Task: estimate the r2SCAN meta-GGA result for YSF (Pnma) (remark: without LO-TO splitting).
Answer: highest Γ-point phonon frequency 466 cm⁻¹

Task: estimate the r2SCAN+D3(BJ) result for BiTe2 (C2/m) (remark: without LO-TO splitting).
Answer: highest Γ-point phonon frequency 177 cm⁻¹

Task: estimate the PET-MAD-S 1.6+D3(BJ) (machine-learned potential) result for BeCd3S2Se2 (R3m) (remark: without LO-TO splitting).
Answer: highest Γ-point phonon frequency 616 cm⁻¹

Q: What does DFT (PBEsol) give for GeP2 (Pa-3) (at 8 GPa) (remark: without LO-TO splitting)?
A: The highest Γ-point phonon frequency is 495 cm⁻¹.

Q: What does DFT (PBEsol) give for Y2VPO8 (I-4m2) (remark: without LO-TO splitting)?
A: The highest Γ-point phonon frequency is 1011 cm⁻¹.

Q: What does DFT (PBEsol) give for Ge3Si6C (Cm) (uniaxial strain ε = -1.5% along [001]) (remark: without LO-TO splitting)?
A: The highest Γ-point phonon frequency is 644 cm⁻¹.

Q: What does r2SCAN meta-GGA give for Bi4Ta2O11 (P-1) (remark: without LO-TO splitting)?
A: The highest Γ-point phonon frequency is 902 cm⁻¹.

Q: What does HSE06 hybrid DFT give for Y3Co2Ga (P4/mmm) (-2.25% biaxial strain parallel to (001), zero out-of-plane strain) (remark: without LO-TO splitting)?
A: The highest Γ-point phonon frequency is 194 cm⁻¹.

Q: What does PBEsol+U give for AlCr2Nb3O12 (P2/c) (remark: without LO-TO splitting)?
A: The highest Γ-point phonon frequency is 831 cm⁻¹.

Q: What does rVV10 give for SnSTe (C2/m) (remark: without LO-TO splitting)?
A: The highest Γ-point phonon frequency is 254 cm⁻¹.

Task: estimate the DFT (PBEsol) result for Pb4SnS5 (C2/m) (remark: without LO-TO splitting).
Answer: highest Γ-point phonon frequency 219 cm⁻¹

Task: estimate the DFT (PBEsol) result for Ba3Sn2O7 (Cmmm) ((001) plane strained biaxially by +2%) (remark: without LO-TO splitting).
Answer: highest Γ-point phonon frequency 688 cm⁻¹

Q: What does r2SCAN+U give for La2ZnCrO6 (P-1) (remark: without LO-TO splitting)?
A: The highest Γ-point phonon frequency is 708 cm⁻¹.

Task: estimate the SevenNet-0 (machine-learned potential) result for CdSiO3 (R-3) (remark: without LO-TO splitting).
Answer: highest Γ-point phonon frequency 756 cm⁻¹

Q: What does r2SCAN meta-GGA give for BaCaAu2Ag2 (P-3m1) (remark: without LO-TO splitting)?
A: The highest Γ-point phonon frequency is 177 cm⁻¹.

Task: estimate the MACE-MPA-0 (machine-learned potential) result for Mo6B3C (Amm2) (remark: without LO-TO splitting).
Answer: highest Γ-point phonon frequency 560 cm⁻¹

Q: What does r2SCANh give for BeCdGe2P4 (I-4) (remark: without LO-TO splitting)?
A: The highest Γ-point phonon frequency is 525 cm⁻¹.

Task: estimate the MACE-MPA-0 (machine-learned potential) result for Y2ScInN4 (Pmm2) (remark: without LO-TO splitting).
Answer: highest Γ-point phonon frequency 559 cm⁻¹

Task: estimate the r2SCAN meta-GGA result for monoclinic BaBiO3 (C2/m) (+1% biaxial strain in the (001) plane) (remark: without LO-TO splitting).
Answer: highest Γ-point phonon frequency 505 cm⁻¹
Experimentally, unstrained BaBiO3 (breathing-distorted perovskite, C2/m) has a highest zone-centre phonon of 565 cm⁻¹ (Raman scattering).

Q: What does PET-MAD-S 1.6+D3(BJ) (machine-learned potential) give for C3H5N3O4 (Cc) (at 6 GPa) (remark: without LO-TO splitting)?
A: The highest Γ-point phonon frequency is 3391 cm⁻¹.
In the lab, C3H5N3O4 (Cc) at ambient pressure shows a highest zone-centre phonon of 3142 cm⁻¹ (infrared).

Q: What does r2SCAN meta-GGA give for AuPO4 (I-4) (remark: without LO-TO splitting)?
A: The highest Γ-point phonon frequency is 1014 cm⁻¹.

Task: estimate the DFT (PBEsol) result for Sr2ZnO2Br2 (C2/m) ((100) plane strained biaxially by +1%) (remark: without LO-TO splitting).
Answer: highest Γ-point phonon frequency 690 cm⁻¹

Task: estimate the r2SCAN+D3(BJ) result for Sn2TiS2Se4 (P-3m1) ((0001) plane strained biaxially by +3%) (remark: without LO-TO splitting).
Answer: highest Γ-point phonon frequency 282 cm⁻¹

Q: What does DFT (PBEsol) give for HgZnSSe (R3m) (remark: without LO-TO splitting)?
A: The highest Γ-point phonon frequency is 270 cm⁻¹.